In the lab, Ba2NiTeO6 (12-layer polytype, R-3m) shows a bulk modulus of 102 GPa (powder, synchrotron XRD in diamond anvil cell). With r²SCAN+U, we obtain for Ba2NiTeO6 [Fm-3m] an incompressibility of 135 GPa. Calculations on Hf11Sn2N10 [P-6m2] with DFT-r2SCAN yield an incompressibility of 202 GPa. Calculations on Y3ScC2S2 [P3m1] with DFT-r2SCAN yield an incompressibility of 115 GPa. Calculations on LaMgAu2Zn [I-4m2] with DFT-r2SCAN yield an incompressibility of 82 GPa. With DFT-r2SCAN, we obtain for wurtz-stannite Li2CdSiS4 an incompressibility of 44 GPa. Calculations on BaCa7N4 [P21/m] with DFT (LDA) yield an incompressibility of 44 GPa. Experiment gives ZrC (Fm-3m) a bulk modulus of 223 GPa (rock salt, single crystal, from measured single-crystal elastic constants). With DFT (LDA), we obtain for cubic zirconium monocarbide an incompressibility of 248 GPa. With DFT-r2SCAN, we obtain for Bi4MgO9 [P2/c] an incompressibility of 92 GPa.